Computed values

tetragonal Nb4CN3 (No. 123) was studied in r²SCAN, where its frequency of the lowest Γ-point optical mode (negative values denote imaginary frequencies) equals -110.5 cm⁻¹.

Ta3VC4 (Cmmm) was studied in GGA-PBEsol, where its frequency of the lowest Γ-point optical mode (negative values denote imaginary frequencies) equals 67.45 cm⁻¹.

Within GGA-PBEsol, hexagonal lanthanum lithium silicide LaLiSi (No. 194) is found to have a frequency of the lowest Γ-point optical mode (negative values denote imaginary frequencies) of -95.76 cm⁻¹.

Within GGA-PBEsol, Nb2Si2C3 (I4/mmm) is found to have a frequency of the lowest Γ-point optical mode (negative values denote imaginary frequencies) of 38.12 cm⁻¹.

B1 titanium carbide ([110], [001] shear strain component = +2.25%) was studied in MEAM (force field), where its frequency of the lowest Γ-point optical mode (negative values denote imaginary frequencies) equals 687.6 cm⁻¹.

Within GGA-PBEsol, cubic TaW3 intermetallic (No. 221) (in the unit cell of TaCo3) is found to have a frequency of the lowest Γ-point optical mode (negative values denote imaginary frequencies) of 206.3 cm⁻¹.

Within rigid-ion Morse (force field), alpha-lithium aluminate ([0001] axis strained uniaxially by -3%) is found to have a frequency of the lowest Γ-point optical mode (negative values denote imaginary frequencies) of 331.6 cm⁻¹.

Within GGA-PBEsol, trigonal strontium magnesium nitride SrMg2N2 (No. 164) ([11-20] axis strained uniaxially by -1.6%) is found to have a frequency of the lowest Γ-point optical mode (negative values denote imaginary frequencies) of 132.2 cm⁻¹, a lattice thermal conductivity (κ_xx + κ_yy + κ_zz)/3 at 300 K of 9.938 W/mK, a κ_lat ⊥ c at 300 K of 11.38 W/mK, a c-axis κ_lat at 300 K of 7.058 W/mK and an average κ_L at 300 K (isotopically pure) of 10.09 W/mK.

tetragonal LiBGeO4 (No. 82) (at a pressure of 3 GPa) was studied in GGA-PBEsol, where its frequency of the lowest Γ-point optical mode (negative values denote imaginary frequencies) equals 234.9 cm⁻¹, its lattice thermal conductivity (κ_xx + κ_yy + κ_zz)/3 at 300 K equals 22.61 W/mK, its κ_lat ⊥ c at 300 K equals 22.58 W/mK, its c-axis κ_lat at 300 K equals 22.65 W/mK and its average κ_L at 300 K (isotopically pure) equals 23.52 W/mK.

cubic magnesium germanide (in the unit cell of Mg2Si) was studied in GGA-PBE, where its frequency of the lowest Γ-point optical mode (negative values denote imaginary frequencies) equals 218.9 cm⁻¹.

HfZrCN (P3m1) was studied in GGA-PBEsol, where its frequency of the lowest Γ-point optical mode (negative values denote imaginary frequencies) equals 163.7 cm⁻¹, its e-ph resistivity at 300 K (I ∥ ab) equals 34.91 micro-ohm cm, its phonon contribution to the c-axis resistivity at 300 K equals 17.79 micro-ohm cm, its λ_ep equals 0.511 and its conduction-electron mean free path at 300 K equals 5.992 nm.

fluorite cadmium fluoride was studied in GGA-PBEsol, where its frequency of the lowest Γ-point optical mode (negative values denote imaginary frequencies) equals 223.3 cm⁻¹, its lattice thermal conductivity (κ_xx + κ_yy + κ_zz)/3 at 300 K equals 4.159 W/mK and its average κ_L at 300 K (isotopically pure) equals 4.170 W/mK. Experimentally, it has a thermal conductivity of 4.3 W/(m K) (300 K).